Calculated properties

Compound, Space group, System, Functional, Remark, Result, expt.
w-boron nitride, P63mc, -, DFT-LDA, doubtful: it includes the strain energy of another functional's geometry, enthalpy of formation -1.62 eV/atom, "formation enthalpy = -262 kJ/mol (w-BN (wurtzitic), 298 K, derived from measured w-BN to h-BN transformation enthalpy, differential scanning calorimetry)"
Ba3Zn2Cd, P-3m1, -, DFT (PBEsol), -, enthalpy of formation -0.19 eV/atom, -
Ac2Mn2O7, Cmcm, -, DFT (r2SCAN), -, theoretical density 8.28 g/cm³; cohesive energy Ec 5.89 eV/atom, -
YScAlN3, P3m1, "(0001) plane strained biaxially by -3%, remaining dimensions unchanged", PW91, -, strain energy per atom 33.94 meV/atom; half-trace of the in-plane stress tensor (compression negative) -16.53 GPa, -
Ni3In2S2 shandite, -, -, RPBE, -, average DOS within approximately ±0.2 eV of the Fermi level 0.462 states/eV per atom, -
potassium auride oxide (K3AuO), Pm-3m, -1.5% isotropic strain within the (001) plane, MACE-MPA-0+D3(BJ) (machine-learned potential), -, strain energy per atom 2.258 meV/atom; half-trace of the in-plane stress tensor (compression negative) -0.901 GPa, -
Li2LaI3, R-3m, -, DFT (r2SCAN), -, theoretical density 5.10 g/cm³; formation energy with respect to competing phases 47 meV/atom; cohesive energy Ec 3.11 eV/atom; density of states at the Fermi level 0.22 per eV per atom, -
aluminum antimonide (AlSb), F-43m, +3% isotropic strain within the (001) plane, DFT (PBEsol), -, theoretical density 4.120 g/cm³; average nearest-neighbor distance 2.692 Å; distance from aluminum to the closest atom in its first coordination shell 2.692 Å; largest Al–ligand distance in the first coordination shell 2.692 Å; out-of-plane strain normal to (001) -3.080 %, "unstrained AlSb (cubic, F-43m): density = 4.26 g/cm³ (298 K)"
rhombohedral Al4C3, R-3m, "+2.4% uniaxial strain along [0001], other dimensions held", PET-MAD-S 1.6 (machine-learned potential), -, strain energy per atom 6.943 meV/atom; uniaxial tensile stress (negative in compression) 7.806 GPa, -
ZrSiO4, I-4m2, -, DFT-LDA, -, volume per atom 11.1 Å³ per atom, ZrSiO4 (I41/amd): volume = 10.99 Å³/atom (diffraction)
Ag2PdBr6, R-3, -, rev-vdW-DF2, -, magnetic moment 0.00 μB per atom, -
Sr3CdO4, Pm-3m, -, PET-OMAD-S (machine-learned potential), -, volume per atom 15.8 Å³ per atom, -
Li2NiFeO4, I-4m2, -, DFT (PBE), doubtful, average DOS within approximately ±0.2 eV of the Fermi level 0.522 states/eV per atom; spin polarization ratio near the Fermi energy -35.73 %, -
zirconium (Zr), Fm-3m, -, DFT (PBEsol), -, theoretical density 6.803 g/cm³; average nearest-neighbor distance 3.158 Å; unit-cell edge length a 4.466 Å; average distance from the Zr site to its 12 nearest neighbors 3.158 Å, "Zr (hcp, P63/mmc): density = 6.53 g/cm³ (293 K)"
Sr2N, R-3m, on the lattice of Ca2N, DFT (PBE), -, average DOS within approximately ±0.2 eV of the Fermi level 0.345 states/eV per atom; Fermi-surface average of vF 4.285 10⁵ m/s, -
La2Pt2SiGe, Pmm2, superlattice with 2/2 periodicity, PET-OMat-S (machine-learned potential), -, K0 99 GPa, -
LaNbF8, Cccm, -, DFT (r2SCAN), -, theoretical density 3.52 g/cm³; formation energy with respect to competing phases 53 meV/atom; cohesive energy Ec 5.49 eV/atom, -
zinc-blende ZnS, F-43m, +2% isotropic strain within the (001) plane, DFT (PBEsol), -, softest optical mode frequency at q = 0 (negative if unstable) 269.1 cm⁻¹; orientation-averaged phonon thermal conductivity at 300 K 38.13 W/(m K); in-plane (⊥ c) lattice thermal conductivity at 300 K 38.91 W/(m K); κph ∥ c at 300 K 36.56 W/(m K); isotropic average of the lattice thermal conductivity tensor at 300 K in the absence of isotopic disorder 43.10 W/(m K), "unstrained ZnS (F-43m): thermal conductivity = 27 W/(m K) (m-ZnS grade); unstrained ZnS (cubic, F-43m): thermal conductivity = 0.27 W/(cm K) (300 K); unstrained ZnS (zincblende, F-43m): thermal conductivity = 26.4 W/(m K) (273 K, natural mineral)"
NaCaSb, Pnma, -, "a calculation of effective masses (r2SCAN on HSE06+D3's structure, without spin-orbit coupling)", -, minimum eigenvalue of the hole effective-mass tensor 0.27 m0; largest principal effective mass of holes 1.16 m0; energy separation to the next band at the valence band maximum 0.08 eV; smallest vertical gap to the next band up among states near the conduction band edge 0.00 eV; minimum splitting between the top two valence bands near the VBM 0.02 eV; average effective mass of the heavier carrier (r2SCAN) 0.68 m0, -
dhcp cobalt(0001) slab, -, 9.9 Å thick film, AM05, doubtful: it includes the strain energy of another functional's geometry, E_surf 2.82 J/m², "Co (Fm-3m): mean surface energy = 2.282 J/m² (high temperature, near melting point)"
LuCBr, C2/m, -, r2SCAN+rVV10, -, lowest plasma energy ħω_p over all polarisations 0.40 eV; solar absorptance αs (flat surface) 54 %; −ε1/ε2 at 633 nm 0.00; optical reflectivity at a wavelength of 633 nm 35 %, -
Na2TlInBr4, Amm2, -, r2SCAN+rVV10, -, volume per atom 29.6 Å³ per atom, -
Li2VIO7, P1, -, r2SCAN+U, -, magnetic moment 0.00 μB per atom, -
Ba3Mn9Sb2As6, Imm2, -, r2SCAN+rVV10, -, magnetic moment 0.25 μB per atom, -